Simulation summary

crystal; symmetry; system; experiment; functional; result
Na2SO3; P-3; -; -; HSE06 hybrid DFT; computed E_gap 6.45 eV
CsCl-type EuCd; -; -; -; r2SCAN meta-GGA; net magnetization 0.00 μB/atom
cubic ZnSe; -; -; volume = 22.55 Å³/atom (diffraction); PBEsol+SOC; average volume per atom 22.4 Å3/atom
cubic NbC; -; -0.8% equibiaxial strain in (111); -; MEAM (force field); minimum optical phonon frequency ω_min at the Γ point (imaginary modes negative) 522.2 1/cm